Simulation summary

[DD-r2SCANH with spin-orbit coupling] tetragonal perovskite BaTiO3: difference between the lowest direct and fundamental band gaps (E_dir − E_g) in DD-r2SCANH = 0.41 eV
[r²SCAN] Sc4Pt2Al in R-3m: real permittivity ε′ at 633 nm = 0.95, ε″(633 nm) = 14
[HSE06 with spin–orbit coupling] In0.875Ga0.125P/In0.625Ga0.375As on InP(001): conduction-band edge of the second layer above that of the first layer = -0.384 eV, valence-band edge of the first layer above that of the second layer = -0.425 eV, calculated band gap E_g of the first layer = 1.345 eV, calculated band gap E_g of the second layer = 0.536 eV
[PBEsol] ordered Hg0.25Cd0.75Se0.5Te0.5 in Cmm2 (remark: doubtful: the gap is so narrow that the bands may be crossed or inverted): calculated band gap E_g = 0.04 eV
[r²SCAN] alpha-GaN, under +2.25% shear between [11-20] and [1-100]: frequency of the lowest Γ-point optical mode (negative values denote imaginary frequencies) = 141.3 cm⁻¹, directionally averaged lattice thermal conductivity κ_L at 300 K = 224.4 W/mK, in-plane (⊥ c) lattice thermal conductivity at 300 K = 228.7 W/mK, κ_ph ∥ c at 300 K = 215.9 W/mK, average lattice thermal conductivity of the isotopically pure crystal at 300 K = 310.2 W/mK [lab value: GaN (P63mc): thermal conductivity = 2 W/(cm K) (single crystal, 1e+18 carriers per cm³, in the basal plane, 298 K, n-type, laser flash), thermal conductivity = 2 W/(cm K) (single crystal, 1e+18 carriers per cm³, along c, 298 K, n-type, laser flash); unstrained GaN (P63mc): thermal conductivity = 230 W/(m K) (295 K)]
[r2SCAN+rVV10] La3MgAlSe7 in P63: single-axis rms displacement u_rms (La, 0 K) = 0.038 angstrom, single-axis rms displacement u_rms (Mg, 0 K) = 0.058 angstrom, single-axis rms displacement u_rms (Al, 0 K) = 0.052 angstrom, single-axis rms displacement u_rms (Se, 0 K) = 0.043 angstrom
[r2SCAN+rVV10 with HSE06 band edges] Sr4As2O in I4/mmm, O vacancy, in the growth that favours it most (remark: further charges may be stable): defect formation energy at mid-gap = 0.04 eV
[HSE06] Si0.3333O0.6667 glass, Fe at an interstitial site (Fe_i) (remark: this method failed its lab check; a learned potential made the glass; HSE06 spreads holes too much in silica): σ of ε(+2/+1) − E_VBM over sites = 0.19 eV, σ of ε(+1/0) − E_VBM over sites = 0.57 eV
[r²SCAN] BiMgO(AsO4) in P-1, at 300 K: a-axis lattice thermal conductivity of a single 100 nm grain = 2.7 W/mK, b-axis lattice thermal conductivity of a single 100 nm grain = 2.9 W/mK, lattice thermal conductivity along the c axis within a single 100 nm grain = 2.9 W/mK
[r2SCAN+rVV10] Ba2SrCaSe4 in P2/m, (20-1) surface, ending in half a plane of Ba over Se: calculated E_gap at the surface = 2.27 eV
[HSE06] ordered Mg2PtGe0.5Si0.5 in P-6m2: calculated band gap E_g = 0.00 eV
[r²SCAN] Mg2InPN4 in Pmn2_1, temperature: 600 K: 50% thermal conductivity accumulation frequency at 100 nm grain size = 94 cm⁻¹, 90% thermal conductivity accumulation frequency at 100 nm grain size = 319 cm⁻¹